Simulation summary

According to PBEsol, the Li-Pd compound Li₂Pd in I4/mmm has an average volume per atom of 13.7 Å³/atom. As measured, Li2Pd (P6/mmm) has a volume of 14.02 Å³/atom (diffraction). At the r2SCAN level, Li₂AlO₂F in P3̄m1 shows an average volume per atom of 8.0 Å³/atom. At the PBEsol level, hafnium titanium silicide (Hf₂TiSi₃) in P3̄m1 shows an average volume per atom of 17.6 Å³/atom. According to r2SCAN, the Ir-Sn compound IrSn₂ in I4/mmm has an average volume per atom of 21.7 Å³/atom. When IrSn2 (Fm-3m) is measured, the volume is 21.22 Å³/atom (diffraction). According to PBE, NaCaPt2P2 in P-3m1 has an average volume per atom of 20.5 Å³/atom. At the HSE06 level, lithium magnesium germanide (Li₂MgGe) in F4̄3m shows an average volume per atom of 16.4 Å³/atom. At the PBE level, caesium iodide in F4̄3m shows an average volume per atom of 83.6 Å³/atom. Measurements on CsI (Pm-3m) find a volume of 47.62 Å³/atom (diffraction). According to r2SCAN, lanthanum iridium oxide (La₂IrO₆) in P2₁/c has an average volume per atom of 13.6 Å³/atom. At the r2SCAN level, the Sr-Mn-Al compound SrMn₄Al₈ in I4/mmm shows an average volume per atom of 16.5 Å³/atom. According to PBEsol, the Pd-Cu-Sn compound PdCuSn₂ in P3̄m1 has an average volume per atom of 19.0 Å³/atom. At the Stillinger-Weber (force field) level, wurtzite zinc(II) sulfide (+0.5% strain applied along the [0001] axis) shows an average volume per atom of 19.8 Å³/atom. In experiments on unstrained ZnS (P63mc), the volume is 19.81 Å³/atom (diffraction). According to r2SCAN+rVV10, niobium dioxide fluoride in Cc has an average volume per atom of 13.8 Å³/atom.